Task: estimate the BEEF-vdW result for SrCo3V4O12 (Im-3) (in the CaCo3V4O12 lattice).
Answer: maximum local spin moment 1.448 μ_B

Task: estimate the HSE result for Sr2RuAlO6 (Fm-3m) (remark: not the ground state).
Answer: maximum local spin moment 2.072 μ_B

Q: What does LDA give for a sheet of MnTa2F12 (P-1) (2 layers)?
A: The maximum local spin moment is 4.570 μ_B.

Q: What does r²SCAN give for Tl2CrFCl3 (Immm)?
A: The maximum local spin moment is 3.272 μ_B.

Task: estimate the HLE17 result for TiWS2Te2 (P-6m2).
Answer: maximum local spin moment 0.208 μ_B

Q: What does r²SCAN give for a two-dimensional structure of VCl3?
A: The maximum local spin moment is 1.872 μ_B.

Task: estimate the r²SCAN result for Mg3MnO4 (Pmmm).
Answer: maximum local spin moment 4.452 μ_B

Q: What does GGA-PBEsol give for Na2NiBr5 (I4mm)?
A: The maximum local spin moment is 0.649 μ_B.

Task: estimate the HSEsol result for Mn4Hg2S5Se (P3m1).
Answer: maximum local spin moment 4.539 μ_B

Task: estimate the B1WC result for Te incorporated on the I sublattice (3-fold site) in SrI2 (Pbca) (substituted fraction x = 1/16) (remark: doubtful: differences from other cells or methods may come from unequal k-meshes, smearings or other settings).
Answer: maximum local spin moment 0.562 μ_B

Q: What does r²SCAN give for ScSbCo2O6 (R3) (remark: not the ground state)?
A: The maximum local spin moment is 2.612 μ_B.

Q: What does r²SCAN give for CuCrO2 (Cmcm)?
A: The maximum local spin moment is 2.675 μ_B.
Experiment gives CuCrO2 (R-3m) an ordered moment of 2.8 μB (for Cr, give or take 0.2, the largest moment of an elliptical helix, at 5 K, by neutron diffraction, on a single crystal).

Q: What does r²SCAN+rVV10 give for CaVI4 (P2/m)?
A: The maximum local spin moment is 2.661 μ_B.

Q: What does HISS give for YFeB2O6 (R-3) (remark: not the ground state)?
A: The maximum local spin moment is 4.304 μ_B.

Q: What does HSE12s give for Rb2FeH4 (I4/mmm)?
A: The maximum local spin moment is 2.127 μ_B.

Q: What does SCAN give for MgV2O4 (I4_1/amd) (pressurized to 5 GPa)?
A: The maximum local spin moment is 1.742 μ_B.
Measurements on MgV2O4 (I41/amd) at ambient pressure find an ordered moment of 0.7 μB (for V, neutron diffraction).

Task: estimate the HSE result for BaTi2AlO6 (Cm) (-1% uniaxial deformation along [001]).
Answer: maximum local spin moment 0.878 μ_B